Calculated properties

crystal  symmetry  case  theory  remark  result  measured
ScAm(BO3)2  R-3  -  r²SCAN  -  quadrupole coupling size (B) 2.67 MHz; highest NQR line (B) 1.33 MHz; field gradient Vzz (O) -5.47 ×10²¹ V/m²; field gradient's asymmetry (O) 0.84; quadrupole coupling size (O) 3.39 MHz; highest NQR line (O) 0.919 MHz  -
low quartz (silica)  -  point defect Hf_Si  HSE  shallow levels aren't counted  only stable charge 0 e  -
zincblende aluminum arsenide  F-43m, #216  -  r²SCAN  -  binding energy of a hydrogen-like donor 47.6 meV; orbital radius of a hydrogen-like donor 14.6 Å; static permittivity that screens a point charge 10.2  -
CsBaRhF₆  F-43m, #216  -  HSE  -  calculated band gap 4.64 eV  -
BaPdS2  Cmcm  -  HSE  -  calculated band gap 1.50 eV  -
P₄O₆ (phosphorus trioxide)  I-4, #82  -  r2SCAN+rVV10  -  calculated band gap 3.80 eV  -
Nb₂MoReSe₈  P3m1, #156  with the lattice vectors of Nb₂MoReS₈  r²SCAN  -  density of states within about 0.4 eV of the Fermi level 0.403 states/eV per atom; spin polarisation near the Fermi level 2.06 %; largest spin moment on one atom 0.523 μB  -
YPdAs  Pnma, #62  -  HSE  -  calculated band gap 0.00 eV  -
IrCoAl₂  P4/mmm, #123  -  PBEsol+DMFT  -  largest lasting moment of a d shell in the paramagnet 0.223 μB; largest instantaneous moment of a d shell 1.337 μB; mass enhancement of the quasiparticles 1.443  -
Sn₂BiTe  I4₁/amd, #141  -  r2SCAN+rVV10  -  states at the Fermi level 0.46 per eV per atom  -
CaLa2Ga3  P4/mmm  -  MACE-MPA-0 (machine-learned potential)  -  formation energy -0.54 eV/atom  -
BaSe₃ (barium triselenide)  P-42₁m, #113  point defect Hᵢ, Δμ at the growth limit of lowest defect ΔHf  r2SCAN+rVV10 with HSE06 band edges  further charges may be stable  formation energy with Fermi level in mid gap 1.56 eV  -
K3In(AsO4)2  C2/m  -  HSE  -  calculated band gap 4.62 eV  -
ordered Mg₁.₅Zn₀.₅PbS₂Se  P1, #1  -  evGW0@r2SCAN  -  calculated band gap 2.80 eV  -
Mg7InSn2  I4/mmm  -  r²SCAN  -  interband ε2 (3 eV) 19; interband ε2 (5 eV) 2.7  -
Cu₂Mg₁₁O₁₃  C2/m, #12  -  r²SCAN  -  calculated band gap 1.10 eV  -
Cu6GaO8Br  Fm-3m  -  r²SCAN  -  field gradient Vzz (Cu) -7.40 ×10²¹ V/m²; field gradient's asymmetry (Cu) 0.11; quadrupole coupling size (Cu) 39.3 MHz; highest NQR line (Cu) 19.7 MHz; field gradient Vzz (Ga) 3.49 ×10²¹ V/m²; field gradient's asymmetry (Ga) 0.79  -
Ba2PbMnO6  P-3m1  spins up-up-down  optPBE-vdW  -  largest spin moment on one atom 2.716 μB  -
SnP₂O₆ (tin(II) metaphosphate)  Cc, #9  -  r²SCAN  -  electron density of states mass 1.6 m_e; effective density of conduction states at 300 K 5.2e+19 per cm³; distance to the next conduction band 1.02 eV; hole mass 2.8 m_e; hole density of states mass 5.1 m_e; effective density of valence states at 300 K 2.9e+20 per cm³  -
La4Ni3O8  I4/mmm  at 6 GPa  PET-OMAD-S (machine-learned potential)  -  volume 12.8 Å³/atom  La4Ni3O8 (I4/mmm) at ambient pressure: volume = 13.72 Å³/atom (diffraction)
Sc₂Mg₃Ag₄  P-3m1, #164  -  r²SCAN  -  volume 19.3 Å³/atom  -
Sr₂AlSbO₆  Fm-3m, #225  -  r²SCAN  -  bulk over shear modulus 1.50; longitudinal sound speed 7.50 km/s; transverse sound speed 4.46 km/s; mean sound speed 4.93 km/s; Debye temperature 646 K; minimum lattice thermal conductivity 1.8 W/(m K)  -
TaFeP  Pnma  -  r²SCAN  -  bulk modulus 285 GPa  -
stannite CuZn₂GaS₄  -  -  r²SCAN  -  electrons per atom (filled shells, Ga 4p) 1.7; electrons per atom (filled shells, S 3p) 5.0; band centre from the valence band top (filled shells, S 3p) -3.74 eV  -
Rb2SiCl6  Fm-3m  -  r²SCAN  -  formation energy -1.76 eV/atom  -
CaCuBi  P63/mmc  -  r2SCAN+rVV10  -  permittivity at 633 nm (ε1) 18; permittivity at 633 nm (ε2) 29  -
Ca₃Mn₂O₅  Immm, #71  -  GGA-PBEsol  -  net magnetic moment 0.64 μB/atom  -
ordered Ga₀.₂₅Al₁.₇₅O₃  R-3, #148  point defect Mn_Ga  HSE  -  zero phonon line (hole capture at charge -1) 3.73 eV; relaxation energy (hole capture at charge -1) 1.51 eV; mean phonon energy (hole capture at charge -1) 74 meV; lower bound on the Huang Rhys factor (hole capture at charge -1) 20.4; classical barrier to nonradiative capture (hole capture at charge -1) 0.82 eV; emission peak if radiative (hole capture at charge -1) 2.22 eV  -
amorphous Ge₀.₁₁As₀.₁₃Sb₀.₀₅Te₀.₇₁  -  -  r2SCAN with HSE06's shift  a learned potential made the glass; this method failed a lab check: Tauc gap, between like materials  calculated Tauc gap 0.604 eV  -
NaAcCd₂O₄  I4/mmm, #139  -  r²SCAN  -  field gradient Vzz (Na) -0.63 ×10²¹ V/m²; field gradient's asymmetry (Na) 0.00; quadrupole coupling size (Na) 1.57 MHz; highest NQR line (Na) 0.787 MHz; field gradient Vzz (Cd) -0.59 ×10²¹ V/m²; field gradient's asymmetry (Cd) 0.00  -
Bi₆PuO₁₂  R-3, #148  -  r²SCAN  -  volume 16.1 Å³/atom  -
ordered MnCl₀.₅I₂.₅  Amm2, #38  -  rev-vdW-DF2  -  net magnetic moment 1.00 μB/atom  -